Computed values

Compound & Space group & Case & measured & Theory & Remark & Result \\
\hline
EuIr4B4 & P42/n & - & - & PBE & - & modulus of elasticity in shear 76.4 GPa; modulus of elasticity 206 GPa \\
2H-SnS$_{2}$ & #164 & 2D slab, 3 layers & - & PBE+D3(BJ) & - & cleaving energy 0.34 J/m^2 \\
SiHfCN & Cm & - & - & PBE & - & V/N 11.2 Å^3/atom \\
Ni1 Pt1 S2 & #47 & - & - & r2SCAN & - & volumetric mass density 7.71 g/cm^3; decomposition energy (negative if stable) 25 meV/atom; E$_{coh}$ per atom 4.55 eV/atom; DOS(E$_{F}$) 0.07 per eV per atom \\
Al1 C2 Sc2 & #139 & - & - & AM05 & - & formation energy per atom -0.40 eV/atom \\
As1 F1 Sr1 Zn1 & #129 & - & - & PET-OMAD-S (machine-learned potential) & without LO-TO splitting & maximum zone-center phonon frequency (no LO-TO splitting) 285 cm^-1 \\
S3 Se1 & #36 & - & - & rev-vdW-DF2 & - & V/N 21.7 Å^3/atom \\
NaCl-type BaSe & - & +0.75% biaxial strain in the (001) plane & unstrained BaSe (Fm-3m): volume 35.94 Å³/atom (diffraction) & PET-MAD-S 1.6+D3(BJ) (machine-learned potential) & - & V/N 36.4 Å^3/atom \\
Fe3 Mn1 O7 Sr1 & #9 & - & - & r2SCAN+U & - & maximum local moment m$_{max}$ 3.92 Bohr magnetons; magnetic polarization J 0.00 T; energy gain of the FM state over the most stable alternative spin configuration -240 meV per magnetic atom \\
Al1 Na1 Sn1 & #129 & - & - & r2SCAN & - & electrical resistivity at 300 K 81.4 μΩ·cm \\
CdCl2 & R-3m & sheet, 3 layers & - & LDA & - & cleaving energy 0.17 J/m^2 \\
Cr1 Ir1 Se4 & #10 & - & - & r2SCAN & - & volumetric mass density 7.97 g/cm^3; decomposition energy (negative if stable) 87 meV/atom; E$_{coh}$ per atom 3.93 eV/atom; DOS(E$_{F}$) 0.53 per eV per atom \\
C15 LaPt2 & Fd-3m & - & - & linear response in r2SCAN & - & electron-phonon coupling strength 0.22 \\
Ba2SnSbO6 & Fm-3m & - & - & r2SCAN & - & magnetic moment per atom 0.00 μB/atom \\
Ba2RuO3(BO3) & P-421m & - & - & r2SCAN & - & volumetric mass density 6.10 g/cm^3; decomposition energy (negative if stable) 53 meV/atom; E$_{coh}$ per atom 5.72 eV/atom \\
Be2Ti2O5 & C2/m & - & - & PBE & - & formation energy per atom -2.77 eV/atom \\